Computed values

monoclinic Cl1 Cs1 O2 Rb1 (space group Cm) | SOGGA | atomic volume: 28.4 Å3/atom
alpha-SnSe (space group Pnma) | r2SCAN+rVV10 | atomic volume: 27.2 Å3/atom [experimental value: SnSe (Fm-3m): volume = 27.27 Å³/atom (diffraction)]
Sr3Ca2As3 (space group P63/mcm) | r2SCANh | atomic volume: 29.4 Å3/atom
cubic Hf1 V3 (space group Fm-3m) | PET-OMat-S (machine-learned potential) | atomic volume: 15.6 Å3/atom
rhombohedral Al1 N3 Ti2 (space group R3m) | DFT (r2SCAN) | atomic volume: 9.8 Å3/atom
orthorhombic In1 S3 Sc1 (space group Cmc2_1) | r2SCAN+rVV10 | atomic volume: 23.3 Å3/atom
Tl3Er3PaS8 (space group R-3m) | r2SCAN+rVV10 | atomic volume: 27.1 Å3/atom
triclinic Ba1 C2 Cu1 O6 (space group P-1) | r2SCAN+U | atomic volume: 12.9 Å3/atom